Computed values

At the r²SCAN with spin–orbit coupling level, LaFe3 (space group R-3m) shows a magnetic anisotropy constant K of -1.45 MJ/m³, a MAE of -0.20 meV per magnetic atom and a spin magnetization of 1.19 T.
At the r²SCAN+SOC level, V(Sc)^0 (site 2 of 2) in Sc5In3N8 (space group Pmmm) (32-atom supercell, referenced to the pure elements) (remark: doubtful: it includes the strain energy of another functional's geometry) shows an E_f of 9.79 eV.
At the r²SCAN with spin–orbit coupling level, SrCuSbTe3 (space group P21/m) (remark: The undoped crystal's own electrons and holes change the coefficient by 10 μV/K or more up to 10¹⁹ per cm³ at 600 K and up to 10²⁰ at 900 K, and the second set's often at heavier doping and lower temperature too. Those values, of which some even have their sign reversed, hang on the gap, and on giving electrons and holes the same relaxation time. r2SCAN usually makes a gap too narrow. HSE06 gives these bands a gap of 0.89 eV) shows an undoped Seebeck coefficient along the third-best conducting direction at 300 K of -654 μV/K, an undoped Seebeck coefficient along the third-best conducting direction at 600 K of -316 μV/K and an undoped Seebeck coefficient along the third-best conducting direction at 900 K of -195 μV/K.
According to r²SCAN+U, CaFeV(P2O7)2 (space group P1) has an electron m* at 7° relative to the a axis of 34 m0.
At the r2SCAN level, Ca4YS5 (space group I4/mmm) shows a ħω_p (intraband, unscreened) of 2.69 eV, a lowest unscreened intraband plasma energy over electric-field directions of 0.85 eV, a lowest-energy plasmon of 1.43 eV, an interband transition threshold of 3.79 eV, a width of the transparent window on the high-energy side of the plasmon of 2.36 eV and a solar energy absorption of an opaque layer of 70 %.
At the r2SCAN level, BaMgO2 (space group Cmcm) shows a √⟨u²⟩ per Cartesian component for Ba at 298 K of 0.088 Å, a √⟨u²⟩ per Cartesian component for Mg at 298 K of 0.076 Å and a √⟨u²⟩ per Cartesian component for O at 298 K of 0.096 Å.
According to r2SCAN, YScIn2 (space group Fm-3m) has an occupation n_4d per Y atom of 2.3, an yttrium 4d band centre (filled states only, Fermi level at zero) of -2.25 eV, an occupation n_3d per Sc atom of 1.8, a scandium 3d band centre (filled states only, Fermi level at zero) of -1.48 eV, an occupation n_5s per In atom of 1.2 and an indium 5s band centre (filled states only, Fermi level at zero) of -6.04 eV.
According to r2SCAN, Sc5Rh4Zn (space group P4/mmm) has an electronic density of states at the Fermi level N(E_F) of 0.34 per eV per atom.
According to r²SCAN+rVV10, La4BiSb2Te (space group P2/m) has an elastic stiffness C44 of 49.2 GPa, an elastic stiffness C55 of 49.1 GPa, an elastic stiffness C66 of 34.4 GPa, an elastic stiffness C15 of -21.1 GPa, an elastic stiffness C25 of 20.8 GPa and an elastic stiffness C35 of -0.2 GPa.
According to r²SCAN+rVV10, CaZn2Sb2 (space group P-3m1) has a V/N of 25.1 Å³/atom. Experimentally, it has a volume of 25.50 Å³/atom (diffraction).
According to HSE06, ZnAgSb (space group P63mc) (remark: doubtful) has an average DOS within approximately ±0.2 eV of the Fermi level of 0.282 states/eV per atom.
According to r²SCAN with HSE06 band edges, Si(P) in Sr3P14 (space group P2_1/c) (at (0.38, 0.71, 0.73), Wyckoff 4e, for the growth condition that minimizes the defect's E_f) (remark: further charges may be stable) has a defect formation energy at the valence band maximum (q = +1) of 0.75 eV, a defect formation energy at the valence band maximum (q = 0) of 1.57 eV and a defect formation energy at the valence band maximum (q = -1) of 2.37 eV.